Computed values

r2SCAN predicts that YPt2Ag [I4/mmm] has a ⟨V_Bader⟩(Y) of 13.0 Å3, a ⟨V_Bader⟩(Pt) of 21.4 Å3 and a ⟨V_Bader⟩(Ag) of 16.8 Å3.

r2SCAN predicts that Ni5Rh4 [I4/mmm] has an optical dielectric constant (real part, 633 nm) of -17 and an ε_2 at 633 nm of 30.

r2SCAN gives Nb6NiIr [Pm-3] a principal component of the electric field gradient at the niobium site of 11.3 ×10²¹ V/m², an asymmetry parameter of the electric field gradient at Nb of 0.47, a magnitude of the Nb quadrupole coupling constant of 87.3 MHz, a position of the highest-frequency peak in the niobium NQR spectrum of 14.3 MHz, a principal component of the electric field gradient at the nickel site of 0.00 ×10²¹ V/m² and a principal component of the electric field gradient at the iridium site of 0.00 ×10²¹ V/m².

r2SCAN predicts that FeNi4Zn5 [P4/mmm] has an occupation n_3d per Fe atom of 6.9, an E_F-referenced center of mass of the occupied Fe 3d partial DOS of -2.75 eV, an occupation n_3d per Ni atom of 9.1, an E_F-referenced center of mass of the occupied Ni 3d partial DOS of -1.73 eV, an occupation n_3d per Zn atom of 10 and an E_F-referenced center of mass of the occupied Zn 3d partial DOS of -7.45 eV.

r2SCAN predicts that CaRh6SbAs3 [P-6m2] has a volume per atom of 16.2 Å³/atom.

HSE06 predicts that a chromium-for-antimony substitution (Cr_Sb) in Na3SbO3 [I-43m, cubic] has an ε(+1/0) − E_v of 0.98 eV, a donor ionization energy (+1/0) of 3.11 eV, an acceptor ionization energy (0/-1) of 3.36 eV and an E_c − ε(0/-1) of 0.73 eV.

WC predicts that B2NP [Pmc21, orthorhombic] (+2.4% equibiaxial strain in (001)) has a computed electronic band gap of 0.88 eV.

EAM (force field) predicts that Pt3Ag (11-20) [R-3m, rhombohedral] (8.3 Å thick layer) has an E_surf of 2.11 J/m2.

r2SCAN+rVV10 predicts that Sr6Sb2AsP [P21/c, monoclinic] has a rigidity modulus of 17.2 GPa, an E of 44.3 GPa, a Poisson's ratio ν of 0.29, a theoretical density of 3.95 g/cc, an incompressibility K of 34.3 GPa and a universal elastic anisotropy index of 0.22.

PBEsol+SOC predicts that a (001)-oriented slab of Co2Pt (~11 Å thick) has a work function Φ of 5.14 eV.

r2SCAN predicts that Zr2VMo3 [R-3m] has a 11 component of the elastic stiffness tensor in Voigt notation of 278 GPa, a 12 component of the elastic stiffness tensor in Voigt notation of 157 GPa, a 13 component of the elastic stiffness tensor in Voigt notation of 136 GPa, a 33 component of the elastic stiffness tensor in Voigt notation of 262 GPa, a 44 component of the elastic stiffness tensor in Voigt notation of 50.6 GPa and a 14 component of the elastic stiffness tensor in Voigt notation of 1.9 GPa.

r2SCAN gives KInS [P21/m, monoclinic] (+2% equibiaxial strain in (001)) a volume per atom of 31.3 Å³/atom.

r2SCAN gives LaRhGe3 [I4mm, tetragonal] a ⟨V_Bader⟩(La) of 21.8 Å3, a ⟨V_Bader⟩(Rh) of 20.4 Å3 and a ⟨V_Bader⟩(Ge) of 19.0 Å3.

HSE06 predicts that Rb2HfMoN4 [I-4, tetragonal] has a computed electronic band gap of 2.92 eV.

r2SCAN gives TiFeSb [F-43m] an α_V/3 at 1000 K of 10.8 10⁻⁶/K and an α_V/3 at 1300 K of 10.8 10⁻⁶/K.

r2SCAN predicts that Mg2RhZn [Cmcm, orthorhombic] has a plasma frequency of 4.72 eV, a Fermi velocity v_F (rms) of 6.53 ×10⁵ m/s, a ρ_0 × λ of 15.2 ×10⁻¹⁶ Ω m², an ω_p,min of 3.49 eV, a plasma frequency along the direction where it is highest of 5.31 eV and a ρλ product along the best axis of 12.4 ×10⁻¹⁶ Ω m².

HSE06 gives Tl2PbPo2 [R-3m] a computed minimum direct band gap of 0.92 eV and a computed E_g (with SOC) of 0.00 eV.

r2SCAN gives the 193Ir Mössbauer resonance in Sr2IrCu3Sn4 [P-4m2, tetragonal] an isomer shift (IS) at the Ir site relative to Ir metal of -0.19 mm/s.

r2SCAN gives Mn3Co3Si2 [R3m, rhombohedral] an optical dielectric constant (real part, 633 nm) of 12 and an ε_2 at 633 nm of 19.

r2SCAN+rVV10 predicts that C16H16CdN6O8 [P-1] has a CBM effective mass of 8.70 m_e.

r2SCAN gives CoNi3GeSi3 [Pm, monoclinic] an enthalpy of formation of -0.41 eV atom⁻¹.

r2SCAN+rVV10 predicts that C19H13ClF2N2O2 [P-1, triclinic] has a volume per atom of 10.1 Å³/atom.

r2SCAN gives BaTiGeSi2O9 [Ama2, orthorhombic] a net spin moment of 0.00 μB per atom.

r2SCAN predicts that ε-Cu3Sn [Cmcm, orthorhombic] has a unit-cell parameter a of 5.500 Å, a lattice constant b of 47.819 Å and a lattice constant c of 4.265 Å. Measurements on it find a = 5.521, b = 47.781, c = 4.334 Å (293 K, diffraction, on the paper's own axes).

r2SCAN predicts that Hf2CoCu [Fm-3m, cubic] has a min. optical phonon freq. at Γ (imag. as negative) of 71.10 1/cm.

r2SCAN+rVV10 predicts that Pm-3m Ca3BiN (100) with an I4/mmm Ca4Bi2O (001) overlayer has a work of separation W_sep of 1.08 J/m2, a minimum atom–atom distance between film and substrate of 2.22 Å and a dipole-induced potential shift at the interface of 0.578 eV.

r2SCAN gives K2(HCO3)F·H2O [P21/m] a K RMS displacement per axis at 298 K of 0.162 Å, a H RMS displacement per axis at 298 K of 0.192 Å, a C RMS displacement per axis at 298 K of 0.145 Å, an O RMS displacement per axis at 298 K of 0.175 Å and a F RMS displacement per axis at 298 K of 0.160 Å.

r2SCAN+rVV10 gives Fm-3m MgSe (100) with a P4/nmm BiOBr (001) overlayer a work of separation W_sep of 0.421 J/m2, a minimum atom–atom distance between film and substrate of 2.95 Å and a dipole-induced potential shift at the interface of -0.550 eV.

HSE03 gives Lu2Zr2Ag [I4/mmm] (on the lattice of Sc2Zr2Ag) a N(E) within ~0.2 eV of E_F of 1.044 states/eV per atom.

r2SCAN gives Sc2NbSi2 [P4/mbm, tetragonal] a slope of ln(magnetic moment) vs. ln(volume) of 2.69 and an incompressibility K of 113 GPa.

r2SCAN gives La4Re6O19 [I23, cubic] a computed E_g (with SOC) of 0.00 eV. Measurements on it find a band gap of 0 eV (KSbO3-type cubic, metallic, no gap).

r2SCAN gives GdRuGa3 [Pm-3m] a ⟨V_Bader⟩(Gd) of 16.7 Å3, a ⟨V_Bader⟩(Ru) of 19.8 Å3 and a ⟨V_Bader⟩(Ga) of 17.2 Å3.